First-principles data

1. MnNi8 (I4/mmm, No. 139): r2SCAN meta-GGA V/N 10.8 Å³/atom
2. In2GaN3 (P-4m2): r2SCAN meta-GGA V/N 14.1 Å³/atom
3. BaPb2Br6 (P-31m, No. 162): r2SCAN+rVV10 V/N 38.8 Å³/atom
4. HgS (P6_3/mmc, No. 194): r2SCAN+D4 V/N 25.5 Å³/atom [measured: HgS (F-43m): volume = 25.05 Å³/atom (diffraction)]
5. CoPt8 (I4/mmm, No. 139), at 15 GPa: r2SCAN meta-GGA V/N 14.2 Å³/atom
6. Rb4SeSO6 (P3m1, No. 156): GGA-PBEsol V/N 20.7 Å³/atom
7. Ca2LaTaO6 (R-3, No. 148), at 5 GPa: MACE-MPA-0 (machine-learned potential) V/N 14.3 Å³/atom
8. IrAu2Sn6 (Immm, No. 71): r2SCAN meta-GGA V/N 23.9 Å³/atom
9. In4GaBSb6 (C222, No. 21): GGA-PBEsol V/N 30.3 Å³/atom
10. La2BeSiN (P21/m): r2SCAN meta-GGA V/N 20.4 Å³/atom
11. Ti3SnC (Pm-3m, No. 221): SevenNet-l3i5 (machine-learned potential) V/N 15.5 Å³/atom
12. BaLa3Sr4Zn2 (Amm2): GGA-PBEsol V/N 39.1 Å³/atom